NbPt8 in I4/mmm by r2SCAN → energy above the hull (EAH) 0.0 meV per atom, cohesive energy of the solid 6.18 eV per atom, electronic DOS g(EF) 0.87 per eV per atom, γ_band 18.45 mJ/(mol K²), density 19.78 g/cc, formation energy with SOC -0.394 eV per atom
La2SnO5 in C2/m, no. 12 by PET-MAD, harmonic, on a structure that the potential relaxed and DFT didn't → MLIP ratio of the top to the bottom of the first phonon gap (1 if gapless) 1, ZPE (MLIP) 54.8 meV per atom, vibrational contribution to the entropy at T = 298 K (ML potential) 182.4 J/(mol K)
La2Ti2O7 in C2/m by r2SCAN → phonon entropy at 50 K 24 J/(mol K), phonon entropy at 100 K 74 J/(mol K), phonon entropy at 200 K 172 J/(mol K), phonon entropy at 298 K 250 J/(mol K), phonon entropy at 600 K 416 J/(mol K), phonon entropy at 1000 K 549 J/(mol K)
Sc6Ni2Rh in Immm by r2SCAN → energy above the hull (EAH) 10 meV per atom, cohesive energy of the solid 4.78 eV per atom, electronic DOS g(EF) 0.85 per eV per atom, γ_band 18.09 mJ/(mol K²), density 4.79 g/cc
LaY5Cu4 in P4/mmm by r2SCAN → energy above the hull (EAH) 31 meV per atom, cohesive energy of the solid 4.17 eV per atom, electronic DOS g(EF) 0.74 per eV per atom, γ_band 17.5 mJ/(mol K²), density 5.86 g/cc
Mg2Fe2Ge2N in C2/m, no. 12, +0.5% biaxial strain parallel to (010) by PBEsol+DMFT → electronic specific-heat coefficient γ 12.131 mJ/(mol K²)
Sc8Ti10N21 in C2/m, no. 12 by r2SCAN, harmonic, at constant volume → harmonic heat capacity CV at 298 K (r2SCAN) 714 J/(mol K)
FeNi3Pt in P-1, no. 2 by r2SCAN → energy above the hull (EAH) 66 meV per atom, cohesive energy of the solid 4.99 eV per atom, electronic DOS g(EF) 0.83 per eV per atom, γ_band 9.80 mJ/(mol K²), density 11.92 g/cc, formation energy with SOC -0.126 eV per atom
CaLaAu in P-62m, no. 189 by r2SCAN → energy above the hull (EAH) 71 meV per atom, cohesive energy of the solid 3.71 eV per atom, electronic DOS g(EF) 1.04 per eV per atom, γ_band 7.35 mJ/(mol K²), density 7.07 g/cc, formation energy with SOC -0.595 eV per atom
SrCo2GeO6 in P63/m, no. 176 by PET-MAD, harmonic, at constant volume, on a structure that the potential relaxed and DFT didn't → harmonic heat capacity at 298 K by a learned potential 179 J/(mol K)
Cd4TeS3 in I-42m, no. 121 by r2SCAN+rVV10, harmonic → high-to-low edge ratio of the lowest-lying vibrational band gap at the r2SCAN level (1 if no gap opens) 1.05, E_ZPE (r2SCAN) 28.8 meV per atom, r²SCAN-calculated S_vib at 298 K 313.6 J/(mol K)
hcp strontium (Sr) by LDA → lowest optical phonon frequency at Γ (imaginary shown as negative) 39.62 cm-1, direction-averaged CLTE at room temperature 21.02 ×10⁻⁶ K⁻¹, linear thermal expansion coefficient perpendicular to the c axis at room temperature 21.95 ×10⁻⁶ K⁻¹, linear thermal expansion coefficient parallel to the c axis at room temperature 19.17 ×10⁻⁶ K⁻¹, average Grüneisen parameter at room temperature 0.958, Cp at room temperature 26.08 J/(mol K) [experiment: Sr (Fm-3m): linear thermal expansion coefficient 22.5 10⁻⁶/K (298 K, CRC Handbook value), linear thermal expansion coefficient 22 10⁻⁶/K, Grüneisen parameter 0.93; Sr (fcc, Fm-3m): linear thermal expansion coefficient 23 10⁻⁶/K (293 K), heat capacity 26.4 J/(mol K)]